Simulation summary

DFT-r2SCAN run on Sr2Cu3O5 (space group Cmmm), at 300 K finished: κ_lat = 7.0 W/m·K, lattice thermal conductivity κ_pure of isotopically pure material = 7.1 W/m·K, lattice thermal conductivity at a grain size of 100 nm = 4.9 W/m·K, lattice contribution to the thermal diffusivity = 2.6 mm²/s, constant-volume heat capacity = 2.65 MJ/(m³ K), heat-capacity-weighted mean anharmonic linewidth relative to frequency (%) = 2.4
DFT-r2SCAN run on Al4CuInSe8 (space group C2, no. 5), at 600 kelvin finished: lattice thermal conductivity κL in the a direction = 2.3 W/m·K, LTC along the b-axis = 2.6 W/m·K, c-axis lattice thermal conductivity = 2.4 W/m·K
r2SCAN+U run on Co2Mn3O8 (space group Pmn21, no. 31), at 600 kelvin finished: lattice thermal conductivity κL in the a direction = 10 W/m·K, LTC along the b-axis = 9.9 W/m·K, c-axis lattice thermal conductivity = 4.7 W/m·K
DFT-r2SCAN run on AgScW2O8 (space group C2/c), at 300 K finished: lattice thermal conductivity κL in the a direction = 3.1 W/m·K, LTC along the b-axis = 2.3 W/m·K, c-axis lattice thermal conductivity = 5.2 W/m·K
r2SCAN+U run on Co2F6Fe (space group P42/mnm, no. 136), at 300 kelvin finished: lattice thermal conductivity κL in the a direction = 7.3 W/m·K, LTC along the b-axis = 7.3 W/m·K, c-axis lattice thermal conductivity = 10 W/m·K
DFT-r2SCAN run on CuInSeS (space group I212121), at 300 K finished: κ_lat = 6.3 W/m·K, lattice thermal conductivity κ_pure of isotopically pure material = 6.3 W/m·K, lattice thermal conductivity at a grain size of 100 nm = 2.5 W/m·K, lattice contribution to the thermal diffusivity = 3.7 mm²/s, constant-volume heat capacity = 1.70 MJ/(m³ K), heat-capacity-weighted mean anharmonic linewidth relative to frequency (%) = 2.9
DFT-r2SCAN run on Cd2OSe (space group Cmc21, no. 36), at 300 kelvin finished: lattice thermal conductivity κL in the a direction = 2.3 W/m·K, LTC along the b-axis = 1.2 W/m·K, c-axis lattice thermal conductivity = 1.7 W/m·K
r2SCAN+U run on spinel MnO4Rh2, at 600 kelvin finished: κ_lat = 19 W/m·K, lattice thermal conductivity κ_pure of isotopically pure material = 19 W/m·K, lattice thermal conductivity at a grain size of 100 nm = 11 W/m·K, lattice contribution to the thermal diffusivity = 5.7 mm²/s, constant-volume heat capacity = 3.33 MJ/(m³ K), heat-capacity-weighted mean anharmonic linewidth relative to frequency (%) = 0.83
DFT-r2SCAN run on GaO6PtTa (space group P42nm, no. 102), at 300 kelvin finished: κ_lat = 14 W/m·K, lattice thermal conductivity κ_pure of isotopically pure material = 14 W/m·K, lattice thermal conductivity at a grain size of 100 nm = 7.7 W/m·K, lattice contribution to the thermal diffusivity = 5.1 mm²/s, constant-volume heat capacity = 2.79 MJ/(m³ K), heat-capacity-weighted mean anharmonic linewidth relative to frequency (%) = 1.3
DFT-r2SCAN run on kyanite (Al2SiO5) (space group P-1), at 300 K finished: κ_lat = 23 W/m·K, lattice thermal conductivity κ_pure of isotopically pure material = 23 W/m·K, lattice thermal conductivity at a grain size of 100 nm = 12 W/m·K, lattice contribution to the thermal diffusivity = 8.5 mm²/s, constant-volume heat capacity = 2.76 MJ/(m³ K), heat-capacity-weighted mean anharmonic linewidth relative to frequency (%) = 0.77; vs lab value: thermal conductivity 12.3 W/(m K) (polycrystal, 308 K, steady-state)
r2SCAN+U run on CrIn2O6Sc (space group R3, no. 146), at 600 kelvin finished: κ_lat = 5.5 W/m·K, lattice thermal conductivity κ_pure of isotopically pure material = 5.5 W/m·K, lattice thermal conductivity at a grain size of 100 nm = 3.7 W/m·K, lattice contribution to the thermal diffusivity = 1.7 mm²/s, constant-volume heat capacity = 3.31 MJ/(m³ K), heat-capacity-weighted mean anharmonic linewidth relative to frequency (%) = 3.4
DFT-r2SCAN run on Mg6Ge2Si (space group Immm), at 300 K finished: κ_lat = 6.7 W/m·K, lattice thermal conductivity κ_pure of isotopically pure material = 7.0 W/m·K, lattice thermal conductivity at a grain size of 100 nm = 4.6 W/m·K, lattice contribution to the thermal diffusivity = 3.8 mm²/s, constant-volume heat capacity = 1.77 MJ/(m³ K), heat-capacity-weighted mean anharmonic linewidth relative to frequency (%) = 1.2
r2SCAN+rVV10 run on At2CLu2 (space group P-3m1, no. 164), at 300 kelvin finished: κ_lat = 3.3 W/m·K, lattice thermal conductivity κ_pure of isotopically pure material = 3.3 W/m·K, lattice thermal conductivity at a grain size of 100 nm = 2.4 W/m·K, lattice contribution to the thermal diffusivity = 2.3 mm²/s, constant-volume heat capacity = 1.46 MJ/(m³ K), heat-capacity-weighted mean anharmonic linewidth relative to frequency (%) = 2.6
DFT-r2SCAN run on Ca2MnN3 (space group P-1, no. 2), at 300 kelvin finished: κ_lat = 4.3 W/m·K, lattice thermal conductivity κ_pure of isotopically pure material = 4.3 W/m·K, lattice thermal conductivity at a grain size of 100 nm = 3.4 W/m·K, lattice contribution to the thermal diffusivity = 1.8 mm²/s, constant-volume heat capacity = 2.38 MJ/(m³ K), heat-capacity-weighted mean anharmonic linewidth relative to frequency (%) = 2.1
DFT-r2SCAN run on SrAuO2 (space group C2/m), at 300 K finished: κ_lat = 6.2 W/m·K, lattice thermal conductivity κ_pure of isotopically pure material = 6.2 W/m·K, lattice thermal conductivity at a grain size of 100 nm = 4.2 W/m·K, lattice contribution to the thermal diffusivity = 2.8 mm²/s, constant-volume heat capacity = 2.22 MJ/(m³ K), heat-capacity-weighted mean anharmonic linewidth relative to frequency (%) = 2.3
DFT-r2SCAN run on zircon-type AsO4Sm, at 300 kelvin finished: κ_lat = 11 W/m·K, lattice thermal conductivity κ_pure of isotopically pure material = 11 W/m·K, lattice thermal conductivity at a grain size of 100 nm = 7.0 W/m·K, lattice contribution to the thermal diffusivity = 4.9 mm²/s, constant-volume heat capacity = 2.23 MJ/(m³ K), heat-capacity-weighted mean anharmonic linewidth relative to frequency (%) = 1.3
DFT-r2SCAN run on Al2S3 (space group I41/amd, no. 141), at 300 kelvin finished: lattice thermal conductivity κL in the a direction = 6.2 W/m·K, LTC along the b-axis = 6.2 W/m·K, c-axis lattice thermal conductivity = 5.8 W/m·K
r2SCAN+rVV10 run on Ba2MnSe5Zr (space group Cmc21, no. 36), at 300 kelvin finished: κ_lat = 1.3 W/m·K, lattice thermal conductivity κ_pure of isotopically pure material = 1.3 W/m·K, lattice thermal conductivity at a grain size of 100 nm = 1.0 W/m·K, lattice contribution to the thermal diffusivity = 0.89 mm²/s, constant-volume heat capacity = 1.42 MJ/(m³ K), heat-capacity-weighted mean anharmonic linewidth relative to frequency (%) = 3.0
r2SCAN+rVV10 run on 3R-MoSSe (space group R3m, no. 160), at 600 kelvin finished: lattice thermal conductivity κL in the a direction = 33 W/m·K, LTC along the b-axis = 33 W/m·K, c-axis lattice thermal conductivity = 1.5 W/m·K
r2SCAN+rVV10 run on BaSrTe2 (space group P4/mmm, no. 123), at 300 kelvin finished: κ_lat = 6.4 W/m·K, lattice thermal conductivity κ_pure of isotopically pure material = 6.6 W/m·K, lattice thermal conductivity at a grain size of 100 nm = 4.4 W/m·K, lattice contribution to the thermal diffusivity = 6.4 mm²/s, constant-volume heat capacity = 1.01 MJ/(m³ K), heat-capacity-weighted mean anharmonic linewidth relative to frequency (%) = 1.1
DFT-r2SCAN run on GeO2 (space group Pna21, no. 33), at 600 kelvin finished: lattice thermal conductivity κL in the a direction = 2.3 W/m·K, LTC along the b-axis = 3.1 W/m·K, c-axis lattice thermal conductivity = 2.9 W/m·K
r2SCAN+rVV10 run on CrPS4 (space group C2/m), at 300 K finished: κ_lat = 11 W/m·K, lattice thermal conductivity κ_pure of isotopically pure material = 11 W/m·K, lattice thermal conductivity at a grain size of 100 nm = 5.6 W/m·K, lattice contribution to the thermal diffusivity = 6.1 mm²/s, constant-volume heat capacity = 1.72 MJ/(m³ K), heat-capacity-weighted mean anharmonic linewidth relative to frequency (%) = 0.58
DFT-r2SCAN run on La2S5Th (space group Pnma, no. 62), at 600 kelvin finished: κ_lat = 1.3 W/m·K, lattice thermal conductivity κ_pure of isotopically pure material = 1.3 W/m·K, lattice thermal conductivity at a grain size of 100 nm = 1.1 W/m·K, lattice contribution to the thermal diffusivity = 0.79 mm²/s, constant-volume heat capacity = 1.67 MJ/(m³ K), heat-capacity-weighted mean anharmonic linewidth relative to frequency (%) = 4.7
r2SCAN+U run on B2MnO6Sr (space group R-3, no. 148), at 600 kelvin finished: lattice thermal conductivity κL in the a direction = 5.5 W/m·K, LTC along the b-axis = 5.5 W/m·K, c-axis lattice thermal conductivity = 2.8 W/m·K